## PdPt7Si4 [I-42m, no. 121]
HSE06 results
remark: without LO-TO splitting
maximum zone-center phonon frequency (no LO-TO splitting): 435 cm^-1

## Au2BaMgO8V2 [P-3, no. 147]
PET-OMAD-S (machine-learned potential) results
remark: without LO-TO splitting
maximum zone-center phonon frequency (no LO-TO splitting): 859 cm^-1

## TiNbRu2 [Cmcm]
PET-OMat-S (machine-learned potential) results
remark: without LO-TO splitting
maximum zone-center phonon frequency (no LO-TO splitting): 249 cm^-1

## ScNb2B6 [P6/mmm]
PET-OMat-S (machine-learned potential) results
remark: without LO-TO splitting
maximum zone-center phonon frequency (no LO-TO splitting): 803 cm^-1

## Hf2S [P63/mmc, no. 194], -1.5% biaxial strain in the (0001) plane
HSE06 results
remark: without LO-TO splitting
maximum zone-center phonon frequency (no LO-TO splitting): 330 cm^-1

## EuFe2P2 [I4/mmm, no. 139]
r2SCAN results
remark: without LO-TO splitting
maximum zone-center phonon frequency (no LO-TO splitting): 371 cm^-1

## Al5AsP2Sb2 [R3m, no. 160], -3% biaxial strain in the (0001) plane, other dimensions held
PET-OMat-S (machine-learned potential) results
remark: without LO-TO splitting
maximum zone-center phonon frequency (no LO-TO splitting): 445 cm^-1

## Ca2O4Ta [I4/mmm, no. 139], at 2 GPa
PBEsol results
remark: without LO-TO splitting
maximum zone-center phonon frequency (no LO-TO splitting): 714 cm^-1

## B2NP [P-4m2, no. 115], at 2 GPa
PBEsol results
remark: without LO-TO splitting
maximum zone-center phonon frequency (no LO-TO splitting): 982 cm^-1

## CoHfZn [Cmcm, no. 63], +0.75% uniaxial strain along [100]
SevenNet-l3i5 (machine-learned potential) results
remark: without LO-TO splitting
maximum zone-center phonon frequency (no LO-TO splitting): 246 cm^-1

## F6K2Pt [P-3m1, no. 164]
r2SCAN results
remark: without LO-TO splitting
maximum zone-center phonon frequency (no LO-TO splitting): 594 cm^-1

## Ni4VSi3 [Cmm2]
PBEsol results
remark: without LO-TO splitting
maximum zone-center phonon frequency (no LO-TO splitting): 412 cm^-1

## F6IrZn [R-3, no. 148]
MACE-MPA-0 (machine-learned potential) results
remark: without LO-TO splitting
maximum zone-center phonon frequency (no LO-TO splitting): 594 cm^-1

## CuIr3Ni2 [P4mm, no. 99]
PET-OMat-S (machine-learned potential) results
remark: without LO-TO splitting
maximum zone-center phonon frequency (no LO-TO splitting): 257 cm^-1

## Al4PdSi [P4/mmm, no. 123]
PBEsol results
remark: doubtful; without LO-TO splitting
maximum zone-center phonon frequency (no LO-TO splitting): 329 cm^-1

## S2Sb2Te [R3m, no. 160]
r²SCAN+rVV10 results
remark: without LO-TO splitting
maximum zone-center phonon frequency (no LO-TO splitting): 251 cm^-1

## AuBa2Cu [P63/mmc, no. 194], +1.5% uniaxial strain along [1-100], other dimensions held
CHGNet 0.3.0 (machine-learned potential) results
remark: without LO-TO splitting
maximum zone-center phonon frequency (no LO-TO splitting): 103 cm^-1

## ε-InSe, -2% uniaxial strain along [0001]
rev-vdW-DF2 results
remark: without LO-TO splitting
maximum zone-center phonon frequency (no LO-TO splitting): 218 cm^-1
observed: unstrained InSe (P-6m2): highest zone-centre phonon = 226 cm⁻¹ (Raman scattering)

## H4PbTi [R-3m, no. 166]
PBEsol results
remark: without LO-TO splitting
maximum zone-center phonon frequency (no LO-TO splitting): 1450 cm^-1

## Pt3Zr5 [P-4m2, no. 115]
EAM (force field) results
remark: without LO-TO splitting
maximum zone-center phonon frequency (no LO-TO splitting): 301 cm^-1

## Hg3S6SeZn4 [R3m, no. 160], at 1 GPa
PBEsol results
remark: without LO-TO splitting
maximum zone-center phonon frequency (no LO-TO splitting): 340 cm^-1

## Nb3Ti2 [R-3m, no. 166]
SevenNet-0 (machine-learned potential) results
remark: without LO-TO splitting
maximum zone-center phonon frequency (no LO-TO splitting): 156 cm^-1

## MoO8V2 [Cm, no. 8]
r²SCAN+rVV10 results
remark: has imaginary modes; without LO-TO splitting
maximum zone-center phonon frequency (no LO-TO splitting): 1021 cm^-1

## BeK2O2 [P21/c, no. 14]
r2SCAN results
remark: without LO-TO splitting
maximum zone-center phonon frequency (no LO-TO splitting): 1181 cm^-1

## CrFeTa2 [Fm-3m, no. 225]
PBEsol results
remark: without LO-TO splitting
maximum zone-center phonon frequency (no LO-TO splitting): 291 cm^-1

## AuCuLa2 [Fm-3m, no. 225]
HSE06 results
remark: without LO-TO splitting
maximum zone-center phonon frequency (no LO-TO splitting): 104 cm^-1

## CuLiSc2Se4 [I-42m, no. 121]
SevenNet-0 (machine-learned potential) results
remark: without LO-TO splitting
maximum zone-center phonon frequency (no LO-TO splitting): 264 cm^-1

## CaNbO6Sb [P-31c, no. 163]
r2SCAN results
remark: without LO-TO splitting
maximum zone-center phonon frequency (no LO-TO splitting): 714 cm^-1

## LaO6TaZr [P312, no. 149]
PBE0 results
remark: without LO-TO splitting
maximum zone-center phonon frequency (no LO-TO splitting): 752 cm^-1

## BrI4K5 [I4/mmm, no. 139]
PBEsol results
remark: without LO-TO splitting
maximum zone-center phonon frequency (no LO-TO splitting): 137 cm^-1

## GaV2 [I4/mmm, no. 139]
PBEsol results
remark: without LO-TO splitting
maximum zone-center phonon frequency (no LO-TO splitting): 269 cm^-1

## CrFeIrO6 [P-31c, no. 163]
r²SCAN+U results
remark: without LO-TO splitting
maximum zone-center phonon frequency (no LO-TO splitting): 702 cm^-1